Simulation summary

PBEsol + spin-orbit coupling gives Hf$_{2}$NbTe$_{2}$ (No. 139) a resistivity ρ$_{a}$ at T = 300 K of 24 μΩ cm and a resistivity ρ$_{c}$ at T = 300 K of 78 μΩ cm. PBEsol gives L12 MnPd3 (Pm-3m) a resistivity ρ$_{a}$ at T = 300 K of 14 μΩ cm and a resistivity ρ$_{c}$ at T = 300 K of 35 μΩ cm. r2SCAN predicts that Rh2Sb (Pnma) has a resistivity ρ$_{a}$ at T = 300 K of 90 μΩ cm, an electrical resistivity along the b axis at 300 K of 69 μΩ cm and a resistivity ρ$_{c}$ at T = 300 K of 57 μΩ cm. r2SCAN predicts that Ni$_{5}$Ga$_{3}$ (No. 65) has a resistivity ρ$_{a}$ at T = 300 K of 12 μΩ cm, an electrical resistivity along the b axis at 300 K of 17 μΩ cm and a resistivity ρ$_{c}$ at T = 300 K of 14 μΩ cm. r2SCAN gives Zr$_{2}$NiAsP (No. 194) a resistivity ρ$_{a}$ at T = 300 K of 46 μΩ cm and a resistivity ρ$_{c}$ at T = 300 K of 39 μΩ cm. r2SCAN gives ErNi4As2 (P42/mnm) a resistivity ρ$_{a}$ at T = 300 K of 55 μΩ cm and a resistivity ρ$_{c}$ at T = 300 K of 24 μΩ cm. When LaNi2P2 (I4/mmm) is measured, the resistivity is 152 μΩ cm (polycrystal, 300 K, four-probe ac). r2SCAN gives LaNi2P2 (I4/mmm) a resistivity ρ$_{a}$ at T = 300 K of 46 μΩ cm and a resistivity ρ$_{c}$ at T = 300 K of 34 μΩ cm. PBEsol + spin-orbit coupling gives HfAl$_{4}$C$_{4}$ (No. 164) a resistivity ρ$_{a}$ at T = 300 K of 39 μΩ cm and a resistivity ρ$_{c}$ at T = 300 K of 1800 μΩ cm. PBEsol + spin-orbit coupling gives Sr$_{2}$PdPt$_{3}$Al$_{4}$ (No. 115) a resistivity ρ$_{a}$ at T = 300 K of 23 μΩ cm and a resistivity ρ$_{c}$ at T = 300 K of 51 μΩ cm. r2SCAN predicts that PrPt$_{3}$B (No. 99) has a resistivity ρ$_{a}$ at T = 300 K of 8.3 μΩ cm and a resistivity ρ$_{c}$ at T = 300 K of 8.1 μΩ cm. r2SCAN predicts that ScZr$_{2}$Ru$_{4}$Ga (No. 166) has a resistivity ρ$_{a}$ at T = 300 K of 15 μΩ cm and a resistivity ρ$_{c}$ at T = 300 K of 13 μΩ cm. PBEsol + spin-orbit coupling predicts that Ir$_{2}$B$_{3}$ (No. 194) has a resistivity ρ$_{a}$ at T = 300 K of 38 μΩ cm and a resistivity ρ$_{c}$ at T = 300 K of 400 μΩ cm. r2SCAN gives Y$_{2}$MgGe$_{2}$ (No. 127) a resistivity ρ$_{a}$ at T = 300 K of 41 μΩ cm and a resistivity ρ$_{c}$ at T = 300 K of 24 μΩ cm.